DFT (r2SCAN) predicts that orthorhombic V8Al3B6 in Cmmm has an E_form of -0.68 eV atom⁻¹.

hybrid DFT (HSE06) gives Mg4ScPS4 in P42/m an atomic volume of 17.9 Å³ per atom.

DFT (r2SCAN) predicts that tetragonal Sr3SnTe4 in I4/mmm (gap: HSE06, wavelength: 589, thickness: 500) has a calculated Kane energy EP of the lowest direct interband transition of 3.52 eV.

Vashishta (force field) predicts that ZB InP (-1% equibiaxial strain in (001)) has a total energy per atom referenced to zero strain of 1.529 meV per atom and an average in-plane stress (tensile positive) of -0.977 GPa.

HSE06+D3 predicts that P-Cu2WS4 has a calculated band-gap energy of 2.10 eV. In the lab, Cu2WS4 (I-42m) shows an optical gap of 2.1 eV (roughly, at an unstated temperature, by diffuse reflectance, on a powder).

DFT-PBE gives hexagonal ScRuSi in P-62m a bulk modulus of 159 GPa.

r²SCAN+rVV10 predicts that triclinic Bi2B2O3Te3 in P-1 has a density of 6.35 g cm⁻³ and an atomization energy per atom of 4.77 eV atom⁻¹.

DFT-PBE gives tetragonal ScTiN2 in P4/mmm a DOS near EF (about ±0.4 eV) of 0.291 states/eV per atom, an ω_max(Γ) of the simulation cell of 581.1 cm-1 and a mixing energy relative to ScN and TiN in the Fm-3m structure of 27.88 meV per atom.